## ordered Hf0.5Ti2.5In in I4/mmm, No. 139
r²SCAN results
theoretical SOC-corrected band gap: 0.00 eV

## tetragonal CsPb2Cl5 in I4/mcm
r²SCAN+rVV10 results
bulk modulus B0: 21 GPa
experiment: bulk modulus = 13.1 GPa (tetragonal layered, single crystal, 300 K, high-pressure single-crystal X-ray diffraction)

## C24H18Cl4Mn2N12 in P-1
r²SCAN+rVV10 results
bulk modulus B0: 15 GPa

## tetragonal BiOCl in P4/nmm
HSE06+D3 results
cell volume per atom: 18.0 Å3/atom
experiment: volume = 18.59 Å³/atom (diffraction)

## In2GeS in I-42d
r²SCAN+rVV10 results
percent a-axis strain at 1% volumetric strain: 0.35
Δc/c (%) per 1% ΔV/V: 0.29

## Br6 Li2 Sn1 V1 in R3, No. 146
r²SCAN+U+rVV10 results
magnitude of the spin contribution to the vanadium magnetic moment in the presence of SOC: 2.58 Bohr magnetons

## Ba3 Ge2 Se2 in Amm2, No. 38, neutral Se vacancy defect
r²SCAN+rVV10 results
change in total cell magnetization due to one vacancy: 1.96 Bohr magnetons

## Be2 Ge1 O7 Pm2 in P-42_1m, No. 113
r²SCAN results
electron eff. mass (ab plane): 0.49 m0
me*[001]: 0.67 m0

## CoRuO4 in P21/c
r²SCAN+U results
energy separation to the next valence band of the same spin: 0.02 eV

## Ru4 Ta3 Zr1 in Pmmm, No. 47
r²SCAN results
L* value: 75
a*: -1
b* coordinate in CIELAB colour space: -5
chroma (C*ab): 5

## Mn1 Ni9 Zr2 in P4/mmm, No. 123
r²SCAN results
G-modulus: 88.0 GPa
Young's modulus: 227 GPa
Poisson's ratio (μ): 0.29
ρ: 8.60 g cm⁻³
bulk modulus −V(∂P/∂V): 183 GPa
Ranganathan–Ostoja-Starzewski anisotropy index: 0.38

## Mn2 Pd2 Pt1 in Immm, No. 71
r²SCAN results
cell volume per atom: 14.8 Å3/atom

## B3 Ba5 C1 N1 O9 in C222_1, No. 20
r²SCAN results
effective mass of electrons: 14.00 m0

## O12 P4 Rb1 Tm1 in P2_1/c, No. 14, O vacancy defect, site 4e at 0.16 0.71 0.1
DD-RSH-CAM results
remark: 4f levels left out
(-1/-2) charge transition level above the VBM: 8.73 eV
(-1/-2) charge transition level below the CBM: 1.57 eV

## O6 Pb1 Si2 in P-31m, No. 162
r²SCAN+rVV10 results
magnetic moment per atom: 0.00 μB/atom

## Ba2Zn4GeSi3 in P-4m2
r²SCAN results
⟨V_Bader⟩(Ba): 24.7 Å^3
⟨V_Bader⟩(Zn): 16.4 Å^3
⟨V_Bader⟩(Ge): 22.7 Å^3
⟨V_Bader⟩(Si): 23.4 Å^3